{"formula": "Rb2Hf3OF12", "sg": "R-3m", "xc": "r2SCAN meta-GGA", "energy above hull [meV/atom]": 0.0, "cohesive energy [eV/atom]": 5.80, "density [g/cm³]": 6.20, "formation energy with spin-orbit coupling [eV/atom]": -3.909}
{"formula": "amorphous O0.4545Hf0.1818Si0.1818N0.1818", "case": "carbon replacing oxygen (C_O), mean value for the sites sampled", "xc": "r2SCAN meta-GGA", "remark": "the same calculation in HSE06 failed its lab check in oxides; a learned potential made the glass", "transition level above valence band (+2/+1) [eV]": 1.20, "transition level above valence band (+1/0) [eV]": 1.45, "transition level above valence band (0/-1) [eV]": 1.34, "transition level above valence band (-1/-2) [eV]": 1.91, "transition level above valence band (+2/0) [eV]": 1.32, "transition level above valence band (+1/-1) [eV]": 1.40}
{"formula": "In3Ga3S2Te4", "sg": "Cm", "case": "two-dimensional crystal, 2L", "xc": "PET-MAD-S 1.6+D3(BJ) (machine-learned potential)", "cleavage energy [J/m2]": 0.26}
{"formula": "BaLuAgSe3", "sg": "Cmcm", "xc": "HSE06 hybrid DFT", "lowest optical phonon at the zone centre (negative if imaginary) [cm⁻¹]": 42.36}
{"formula": "alpha-AgGaO2", "sg": "R-3m", "expt.": "band gap = 2.38 eV (α, delafossite)", "xc": "r2SCAN meta-GGA", "theoretical band gap [eV]": 1.07}
{"formula": "CaBeP", "sg": "P63/mmc", "xc": "r2SCAN meta-GGA", "spin polarisation of the current, negative for the minority spin [%]": 0.00, "lowest plasma frequency of any direction [eV]": 3.97, "highest plasma frequency of any direction [eV]": 4.36, "resistivity times mean free path [10⁻¹⁶ Ω m²]": 15.7, "resistivity times mean free path, along the best axis [10⁻¹⁶ Ω m²]": 14.5, "resistivity times mean free path, along the worst axis [10⁻¹⁶ Ω m²]": 18.7}
{"formula": "C3H6Cl4N3O2P3", "sg": "Cmc21", "xc": "HSE06 hybrid DFT", "theoretical band gap [eV]": 5.77}
{"formula": "Sr2Pd3AlSn4", "sg": "P-4m2", "xc": "r2SCAN meta-GGA", "reflectance (450 nm) [%]": 45, "reflectance (550 nm) [%]": 45, "reflectance (633 nm) [%]": 53, "reflectance (650 nm) [%]": 53}
{"formula": "Sr2Bi2O2Se3", "sg": "C2/m", "case": "oxygen vacancy (V_O)", "xc": "r2SCAN with HSE06 band edges", "remark": "further charges may be stable", "zero phonon line (electron capture at charge +2) [eV]": 0.87, "relaxation energy (electron capture at charge +2) [eV]": 0.73, "mean phonon energy (electron capture at charge +2) [meV]": 11, "lower bound on the Huang Rhys factor (electron capture at charge +2)": 65.8, "classical barrier to nonradiative capture (electron capture at charge +2) [eV]": 0.01}
{"formula": "CrRhAs (10-10) surface", "sg": "P-62m", "case": "terminated by Rh over As, Cr, Cr, As, Rh and CrRhAs", "xc": "r2SCAN meta-GGA", "work function [eV]": 4.45}
{"formula": "Ti5ZnSn3", "sg": "P63/mcm", "xc": "r2SCAN meta-GGA", "electrons per atom (filled shells, Ti 3d)": 3.0, "band centre from the Fermi level (filled shells, Ti 3d) [eV]": -1.41, "electrons per atom (filled shells, Zn 3d)": 9.9, "band centre from the Fermi level (filled shells, Zn 3d) [eV]": -7.40, "electrons per atom (filled shells, Sn 5s)": 1.4, "band centre from the Fermi level (filled shells, Sn 5s) [eV]": -7.95}
{"formula": "Ir3Te8", "sg": "R-3", "xc": "r2SCAN+rVV10", "interband ε2 (3 eV)": 20, "interband ε2 (5 eV)": 9.1}
{"formula": "Fe3Ge", "sg": "Pmmn", "xc": "r2SCAN meta-GGA", "field gradient Vzz (Ge) [×10²¹ V/m²]": 0.17, "field gradient's asymmetry (Ge)": 0.90, "quadrupole coupling size (Ge) [MHz]": 0.793, "highest NQR line (Ge) [MHz]": 0.123}
{"formula": "CaAs2O6", "sg": "C2/m", "xc": "GGA-PBEsol", "remark": "doubtful", "lowest optical phonon at the zone centre (negative if imaginary) [cm⁻¹]": -134.3}
{"formula": "Sr2MgH6", "sg": "P-3m1", "case": "(10-10) surface, ending in H over Sr", "xc": "r2SCAN meta-GGA", "empty surface states below conduction bottom [eV]": 0.86, "tensile surface stress averaged over directions [N/m]": 0.0}
{"formula": "Mg2CdZnSe4", "sg": "I-42m", "case": "antisite magnesium on the zinc sublattice (Mg_Zn), under the most favorable growth conditions for the defect", "xc": "r2SCAN+rVV10 with HSE06 band edges", "formation energy with Fermi level in mid gap [eV]": -0.01}
{"formula": "Ti2Rh5Au", "sg": "Pbam", "xc": "r2SCAN meta-GGA", "absorption of a small sphere in water (400 to 700 nm) [μm²/μm³]": 6.5, "absorption of a small sphere in water (700 to 1350 nm) [μm²/μm³]": 2.8}
{"formula": "Sr2Mn2OSe2F2", "sg": "I4/mmm", "xc": "r2SCAN meta-GGA", "volume [Å³/atom]": 18.0}
{"formula": "Zr2MnZn", "sg": "P4/mmm", "case": "neutral Zn vacancy, 32-atom cell", "xc": "MS-PBEl", "density of states within about 0.4 eV of the Fermi level [states/eV per atom]": 0.775}
{"formula": "SrGe4O9", "sg": "P321", "xc": "r2SCAN meta-GGA", "electron density of states mass [m_e]": 0.38, "effective density of conduction states at 300 K [per cm³]": 6e+18, "distance to the next conduction band [eV]": 1.66, "hole mass [m_e]": 7.1, "hole density of states mass [m_e]": 21, "effective density of valence states at 300 K [per cm³]": 2.3e+21}
{"formula": "AlSiP3", "sg": "Pnma", "expt.": "volume = 17.61 Å³/atom (diffraction)", "xc": "GGA-PBEsol", "volume [Å³/atom]": 17.5}
{"formula": "MnNi4Ga3", "sg": "P4/mmm", "xc": "r2SCAN meta-GGA", "shear modulus [GPa]": 48, "Young's modulus [GPa]": 131}
{"formula": "RaPb2TeSe2 (110) surface", "sg": "Cmcm", "xc": "r2SCAN+rVV10", "remark": "perhaps lowered by a distortion", "surface energy [J/m2]": 0.32}
{"formula": "ZrZn2In", "sg": "P4/mmm", "xc": "r2SCAN meta-GGA", "plasma frequency [eV]": 4.79, "rms Fermi velocity [×10⁵ m/s]": 6.96, "resistivity times mean free path [×10⁻¹⁶ Ω m²]": 16.5, "lowest plasma frequency [eV]": 4.65, "highest plasma frequency [eV]": 5.04, "resistivity times mean free path along best axis [×10⁻¹⁶ Ω m²]": 13.9}
{"formula": "AgSbS3", "sg": "R-3", "xc": "r2SCAN+rVV10", "electrons per atom (filled shells, Ag 4d)": 9.7, "band centre from the valence band top (filled shells, Ag 4d) [eV]": -3.13, "electrons per atom (filled shells, Sb 5s)": 1.4, "band centre from the valence band top (filled shells, Sb 5s) [eV]": -10.19, "electrons per atom (filled shells, Sb 5p)": 2.5, "electrons per atom (filled shells, S 3p)": 4.6}
{"formula": "CaLu2O4", "sg": "Pnma", "case": "electrons", "xc": "HSE06 with spin–orbit coupling", "Seebeck coefficient at 600 K (doping 1e+18 per cm³) [μV/K]": -558, "Seebeck coefficient at 600 K (doping 1e+19 per cm³) [μV/K]": -361, "Seebeck coefficient at 600 K (doping 1e+20 per cm³) [μV/K]": -175, "Seebeck coefficient at 600 K (doping 1e+21 per cm³) [μV/K]": -47}
{"formula": "Li2TaNbO6", "sg": "R3", "xc": "r2SCAN meta-GGA", "band edge's slope at 300 K (valence edge at a fixed lattice) [meV/K]": 0.48, "band edge's zero point shift (valence edge at a fixed lattice) [meV]": 314, "band edge's shift at 300 K (valence edge at a fixed lattice) [meV]": 396}
{"formula": "CsRbK2Au2P2", "sg": "Pm", "xc": "GGA-PBEsol", "theoretical band gap [eV]": 0.79}
{"formula": "tetragonal In (110)/monoclinic ScTaO4 (11-1) junction", "xc": "r2SCAN+rVV10", "shortest distance across [Å]": 2.33, "interface dipole [eV]": 0.0490}
{"formula": "AgH3C5O3S", "sg": "P-1", "case": "mobile electrons", "xc": "r2SCAN with spin–orbit coupling", "remark": "The electrons are so heavy that they may hop rather than move in bands, which the calculation assumes", "Seebeck coefficient at 900 K (doping 1e+18 per cm³) [μV/K]": -740, "Seebeck coefficient at 900 K (doping 1e+19 per cm³) [μV/K]": -542, "Seebeck coefficient at 900 K (doping 1e+20 per cm³) [μV/K]": -342, "Seebeck coefficient at 900 K (doping 1e+21 per cm³) [μV/K]": -134}
{"formula": "YNi6P4", "sg": "P-6m2", "xc": "r2SCAN meta-GGA", "mean interband ε2 from 800 to 2500 nm": 39}
{"formula": "Mg3Bi2", "sg": "R-3c", "xc": "r2SCAN+rVV10", "states at Fermi level with spin-orbit coupling [per eV per atom]": 0.07}